Simulation summary

compound & space group & system & observed & theory & remark & result \\
\hline
K2S & Pnma & - & - & hybrid DFT (HSE06) & - & calculated minimum direct band gap 3.344 eV \\
GaAlS2Se & Cm & +1.2% uniaxial strain along [010] & - & DD-PBE0 & - & calculated minimum direct band gap 3.209 eV \\
ordered AlP0.5Sb0.5 & P3m1 & at 4 gigapascals & - & hybrid DFT (HSE06) & - & calculated minimum direct band gap 1.062 eV \\
In2Ga3Al3As8 & P3m1 & ordering with P3m1 symmetry, 0% of pairs unlike & - & MGGAC & - & calculated minimum direct band gap 1.424 eV \\
K2GeBr4 & I4/mmm & - & - & hybrid DFT (HSE06) & - & calculated minimum direct band gap 1.683 eV; hole effective mass (harmonic mean over directions) 0.166 m_0 \\
BaCaBeSb2 & Cmc21 & - & - & hybrid DFT (HSE06) & - & calculated minimum direct band gap 0.847 eV \\
BrF5 & Cmc21 & - & - & HSE06+D3(BJ) & - & calculated minimum direct band gap 5.865 eV \\
ordered BaS0.5Te0.5 & R3m & - & - & DFT (PBEsol) & - & calculated minimum direct band gap 1.783 eV \\
RbBrF2 & P63/mmc & - & - & CAM-B3LYP+SOC & - & calculated minimum direct band gap 7.625 eV \\
PbZnSSe & P63mc & at 1 gigapascals & - & TPSSh & - & calculated minimum direct band gap 2.036 eV \\
CaZrO3 & R-3c & - & - & DFT (r2SCAN) & - & calculated minimum direct band gap 4.468 eV \\
Ca2LaTaO6 & R-3 & biaxial ε∥ = -1.6%, (0001) plane & - & hybrid DFT (HSE06) & - & calculated minimum direct band gap 5.531 eV \\
Li2CeN2 & P-3m1 & (10-11) surface, 10.7 Å film & - & N12 & - & calculated minimum direct band gap 1.089 eV \\
zinc-blende BeS & - & biaxial ε∥ = +0.75%, (111) plane & - & hybrid DFT (HSE06) & - & calculated minimum direct band gap 6.749 eV; hole effective mass (harmonic mean over directions) 0.465 m_0; E_strain 1.139 meV per atom; mean biaxial stress (tension positive) 1.754 GPa \\
HfCl2 & Fmm2 & with the lattice vectors of TiCl2 & - & rVV10 & - & calculated minimum direct band gap 1.514 eV \\
NaCuHgSnSe4 & I-4 & +2.4% biaxial strain in the (110) plane, other dimensions held & - & r2SCAN+rVV10 & doubtful: the gap is so narrow that the bands may be crossed or inverted & calculated minimum direct band gap 0.080 eV \\
Y2ZnSnO6 & C2/m & with the lattice vectors of Y2ZnPtO6 & - & hybrid DFT (HSE06) & - & calculated minimum direct band gap 4.715 eV; hole effective mass (harmonic mean over directions) 0.869 m_0 \\
CBrN & I4mm & - & - & DSH & - & calculated minimum direct band gap 9.016 eV \\
ordered BaSe0.25Te0.75 & Cmmm & (001) in-plane biaxial strain of +1.6%, no out-of-plane cell relaxation & - & revM11 & - & calculated minimum direct band gap 6.760 eV \\
Mg2Cd3S5 & R-3m & - & - & hybrid DFT (HSE06) & - & calculated minimum direct band gap 2.114 eV \\
Li5NBr2 & Immm & (010) facet, t_film = 14.9 Å & - & hybrid DFT (HSE06) & - & calculated minimum direct band gap 2.209 eV \\
low cristobalite (SiO2) & - & - & SiO2 (P42/mnm): optical gap 8.75 eV (single crystal, 290 K, optical absorption threshold) & GW (G₀W₀@HSE06) & - & calculated minimum direct band gap 9.168 eV \\
In2Al5As4P3 & R3m & biaxial ε∥ = -1%, (0001) plane & - & hybrid DFT (HSE06) & - & calculated minimum direct band gap 1.950 eV \\
NaYOsH6 & F-43m & - & - & hybrid DFT (HSE06) & - & calculated minimum direct band gap 4.140 eV \\
C28H20N2O4 & C2/c & at 3 GPa & - & SCC-DFTB+LJ (tight binding) & - & calculated minimum direct band gap 1.574 eV \\
SrBi2S4 & R-3m & - & - & HSE06+D3(BJ) & - & calculated minimum direct band gap 1.782 eV \\
Al3PSb2 & P3m1 & at 4.5 gigapascals & - & DFT (PBEsol) & - & calculated minimum direct band gap 0.427 eV \\
ordered Cs1.5Rb0.5Te & P-4m2 & with the lattice vectors of Cs3RbSe2 & - & r2SCAN0 & - & calculated minimum direct band gap 3.649 eV \\
In2Si2S3O3 & P1 & -1% uniaxial deformation along [001] & - & hybrid DFT (HSE06) & - & calculated minimum direct band gap 2.850 eV; E_strain 0.494 meV per atom; uniaxial stress (tension positive) -0.981 GPa \\
V4Co5Bi5 & I-4 & with the lattice vectors of V4Co5Sb5 & - & hybrid DFT (HSE06) & - & calculated minimum direct band gap 1.657 eV \\
Al5P2AsN2 & I-4m2 & at 6 GPa & - & DD-PBE0 & - & calculated minimum direct band gap 2.538 eV \\
C5N4 & R3c & under +2.25% shear between [1-100] and [11-20] & - & vdW-DF-C09 & - & calculated minimum direct band gap 6.019 eV \\